| compound | space group | lab value | theory | result |
|---|---|---|---|---|
| RuPt<sub>2</sub> | P-3m1 | - | DFT-r2SCAN | lowest ω<sub>opt</sub>(Γ) (< 0 if imaginary) 75.54 cm^-1; direction-averaged CLTE at room temperature 8.645 10⁻⁶/K; linear thermal expansion coefficient perpendicular to the c axis at room temperature 9.110 10⁻⁶/K; linear thermal expansion coefficient parallel to the c axis at room temperature 7.715 10⁻⁶/K; thermodynamic Grüneisen parameter γ<sub>th</sub> at room temperature 2.688; C<sub>p</sub> at room temperature 76.11 J/(mol K) |
| HfSH<sub>2</sub> | R3m | - | DFT-r2SCAN | lowest ω<sub>opt</sub>(Γ) (< 0 if imaginary) 250.6 cm^-1; direction-averaged CLTE at room temperature 6.580 10⁻⁶/K; linear thermal expansion coefficient perpendicular to the c axis at room temperature 6.641 10⁻⁶/K; linear thermal expansion coefficient parallel to the c axis at room temperature 6.456 10⁻⁶/K; thermodynamic Grüneisen parameter γ<sub>th</sub> at room temperature 1.269; C<sub>p</sub> at room temperature 53.80 J/(mol K) |
| bismuth(III) selenide (Bi2Se3) | P2<sub>1</sub>/m | Bi2Se3 (R-3m): linear thermal expansion coefficient 13.67 10⁻⁶/K (at 270 K, by x-ray diffraction, on a powder), Grüneisen parameter 1.4, heat capacity 124.3 J/(mol K) (298 K), standard entropy 57.3 cal/(mol K) (298 K) | DFT-PBEsol | lowest ω<sub>opt</sub>(Γ) (< 0 if imaginary) 30.88 cm^-1; direction-averaged CLTE at room temperature 13.61 10⁻⁶/K; thermodynamic Grüneisen parameter γ<sub>th</sub> at room temperature 0.752; C<sub>p</sub> at room temperature 123.15 J/(mol K); S_298.15 238.20 J/(mol K) |
| PtPd3 | Cmmm | - | DFT-PBEsol | lowest ω<sub>opt</sub>(Γ) (< 0 if imaginary) 105.5 cm^-1; direction-averaged CLTE at room temperature 9.635 10⁻⁶/K; thermodynamic Grüneisen parameter γ<sub>th</sub> at room temperature 2.307; C<sub>p</sub> at room temperature 102.32 J/(mol K); S_298.15 147.16 J/(mol K) |